Simulation summary

Within DFT-r2SCAN, Ba2Ag2CuZnF14 (C2/c) is found to have a modulus of rigidity of 22.4 GPa, a tensile modulus of 60.2 GPa, a Poisson ratio (ν) of 0.34, a ρ_calc of 5.41 g/cm3, a bulk modulus under hydrostatic loading of 61.6 GPa and a universal anisotropy index A^U of 0.22.
Within r2SCAN+U, BiNiNbO₅ (P1̄) is found to have a formation energy per atom of -2.04 eV/atom.
SrTiF6 (R-3m) was studied in AFQMC on cohesion (with the RPA's size correction), where its AFQMC cohesive energy equals 5.27 eV/atom and its fraction of the cohesive energy due to electron correlation equals 29 %.
NaCaHgSb (F4̄3m) was studied in r2SCAN+rVV10, where its n-type DOS effective mass equals 0.58 m0, its effective density of states for electrons at room temperature equals 1.1e+19 cm^-3, its E_CB2 − E_CB1 equals 0.35 eV, its effective mass of holes equals 0.19 m0, its hole DOS effective mass equals 0.71 m0 and its effective valence band density of states (300 K) equals 1.5e+19 cm^-3.
TbScPd (I4₁/amd) was studied in DFT-r2SCAN (remark: 4f moments left out), where its magnetization M equals 0.00 μB/atom.
double perovskite Sr₂GdRuO₆ was studied in r2SCAN, with HSE06's ε∞, where its static dielectric constant κ equals 23.0.
Within DFT-r2SCAN, ZrTiZn₁₇ (R3m) is found to have a theoretical band gap of 0.00 eV.
SrFeGa₄ (Pmma) was studied in DFT-r2SCAN, where its largest spin magnetic moment in an atom-centered sphere equals 2.15 Bohr magnetons.
Within DFT-r2SCAN, YPt9Ga2 (P4/mmm) (remark: metallic, and in good metals electrons carry most of the heat) is found to have a B/G of 3.12, a P-wave velocity V_P of 4.21 km s⁻¹, a sound velocity v_T (shear mode) of 1.99 km s⁻¹, an average sound speed v_avg of 2.24 km s⁻¹, a Debye temperature of 267 K and a κ_min of 0.73 W m-1 K-1.
C₆H₈ClN₃O₂ (P2₁/c) was studied in r2SCAN+rVV10, where its conduction-band effective mass equals 23.00 m0.
Bi₄Si₃O₁₂ (I4̄3d) was studied in DFT-r2SCAN, where its E_ST (electron) equals 0.84 eV, its electron polaron level depth (E_CBM − ε_pol) equals 2.70 eV and its Bi-site electron polaron level below the conduction band edge equals 2.70 eV.
Within r2SCAN+SOC, conduction-band electrons in Sr₃Al₂As₄ (C2/c) is found to have a maximum power factor divided by relaxation time at room temperature of 14 ×10¹⁰ W/(m K² s), a maximum power factor divided by relaxation time at 600 K of 31 ×10¹⁰ W/(m K² s) and a maximum power factor divided by relaxation time at 900 K of 42 ×10¹⁰ W/(m K² s).
Within r2SCAN+rVV10, CuAl₂(211) deposited on La₂Pd₂O₅(110) (remark: this method failed a lab check: work of separation) is found to have an ideal work of separation of 2.42 J/m^2.
Within r2SCAN+rVV10 shifted to the HSE06 gap, Ba₁₃Sn₈Si₆P₂₂ (I4̄2m) is found to have a theoretical offset of the absorption onset above the band gap of 0.29 eV, a direct absorption edge (α = 10 μm⁻¹) of 2.25 eV, an α_dir(589 nm) of 5.1 per μm and a photovoltaic efficiency limit of a 0.5 μm film from direct optical transitions of 23.4 %.
Within DFT-r2SCAN, the (100) surface of MgSi23 (Pm-3n) (ending in MgSi6 over 2 Si) is found to have a work function φ of 4.82 eV.
K₃VS₄ (Pnma) (at 300 K) was studied in r2SCAN+rVV10, where its phonon thermal conductivity equals 0.47 W m-1 K-1, its lattice thermal conductivity without isotope scattering equals 0.48 W m-1 K-1, its lattice thermal conductivity of a polycrystal with 100 nm grains equals 0.45 W m-1 K-1, its lattice thermal diffusivity (D_lat) equals 0.34 mm²/s, its heat capacity at constant volume (C_v) equals 1.40 MJ/(m³ K) and its mode-heat-capacity-weighted average anharmonic linewidth as a percentage of frequency equals 6.1.
CaCd2O3 (P-3m1) was studied in LAK, where its formation energy per atom equals -2.02 eV/atom.
Within DFT-r2SCAN, NaGa(SO₄)₂ (C2/m) is found to have a ⟨q_Bader⟩(Na) of 0.92 e, a ⟨q_Bader⟩(Ga) of 2.15 e, a ⟨q_Bader⟩(S) of 4.11 e and a ⟨q_Bader⟩(O) of -1.41 e.
InHf₆N₃ (P2₁/m) was studied in DFT-r2SCAN, where its modulus of rigidity equals 83 GPa and its tensile modulus equals 213 GPa.
Within DFT-r2SCAN, Ni₄SnSb (P4mm) is found to have a lowest zone-center optical phonon frequency (negative if imaginary) of 96.78 1/cm.
Mg₃O₂(SeO₃) (P1̄) was studied in r2SCAN+rVV10, where its theoretical minimum direct energy gap equals 2.73 eV.
Ti₂Cu₇ (Fmmm) (on the lattice of Ti2Co7) was studied in DFT-r2SCAN, where its theoretical band gap equals 0.00 eV.
Within r2SCAN+rVV10 shifted to the HSE06 gap, Ba₃SrCa₂S₆ (C2/m) is found to have a long-wavelength refractive index of 2.12, an electronic contribution to the dielectric constant of 4.50, a 589 nm refractive index of 2.21, a birefringence Δn at long wavelengths of 0.010, a birefringence value (Δn) at λ = 589 nm of 0.015 and a V_d of 16.
Within DFT-r2SCAN, La₂Zn₇In (P4̄m2) is found to have a ⟨q_Bader⟩(La) of 1.50 e, a ⟨q_Bader⟩(Zn) of -0.39 e and a ⟨q_Bader⟩(In) of -0.26 e.
Within r2SCAN+SOC, Cu3SbS3 (P212121) (remark: The undoped crystal's own electrons and holes change the coefficient by 10 μV/K or more up to 10¹⁸ per cm³ at 900 K, and the second set's often at heavier doping and lower temperature too. Those values hang on the gap, and on giving electrons and holes the same relaxation time. r2SCAN usually makes a gap too narrow. HSE06 gives these bands a gap of 1.93 eV) is found to have an intrinsic Seebeck coefficient along the a axis at 600 K of -224 uV/K, an intrinsic Seebeck coefficient along the a axis at 900 K of -188 uV/K, a thermopower S (undoped, b direction, 600 K) of -703 uV/K, a thermopower S (undoped, b direction, 900 K) of -554 uV/K, an intrinsic Seebeck coefficient along the c axis at 600 K of -244 uV/K and an intrinsic Seebeck coefficient along the c axis at 900 K of -284 uV/K.
Within r2SCAN+rVV10, a free-standing 2D crystal of FeWO₄Cl (P4/nmm) (1 layer) (remark: not the ground state) is found to have a ⟨d_NN⟩ of 1.853 Å, a thickness d from the bottommost to the topmost atom of 7.471 Å and an a-axis lattice constant of 6.673 Å.
stannite-type Cu₂HgGeS₄ was studied in MACE-MPA-0 (machine-learned potential), where its atomic volume equals 20.5 Å³ per atom. Measurements on it find a volume of 19.84 Å³/atom (diffraction).
Within DFT-HSE06, Ti₄Ru (I4/m) is found to have a lowest zone-center optical phonon frequency (negative if imaginary) of 80.56 1/cm.
gadolinite (Y₂Be₂FeSi₂O₁₀) was studied in r2SCAN+U, where its largest spin magnetic moment in an atom-centered sphere equals 3.40 Bohr magnetons, its mean spin-splitting energy over the uppermost 1 eV of the occupied bands equals 0.007 eV, its average spin splitting in the lowest 1 eV of unoccupied states equals 0.012 eV and its total energy of the lowest non-AM ordering minus that of the lowest AM ordering equals -0.2 meV per magnetic atom.
Within r2SCAN+rVV10, 1T-TiS2 (P-3m1) is found to have a V_zz at the Ti nucleus of -1.73 ×10²¹ V/m², a quadrupole asymmetry parameter for titanium of 0.00, an absolute value of the nuclear quadrupole coupling constant of titanium of 10.4 MHz, a frequency of the uppermost Ti NQR line of 2.22 MHz, a V_zz at the S nucleus of -1.17 ×10²¹ V/m² and a quadrupole asymmetry parameter for sulfur of 0.00.
Within DFT-HSE06, Na₃Ag₃CuCl₈ (C2/m) is found to have a theoretical minimum direct energy gap of 2.03 eV.
BaSn₃O₄ (P6̄2c) was studied in WC, where its atomic volume equals 18.9 Å³ per atom.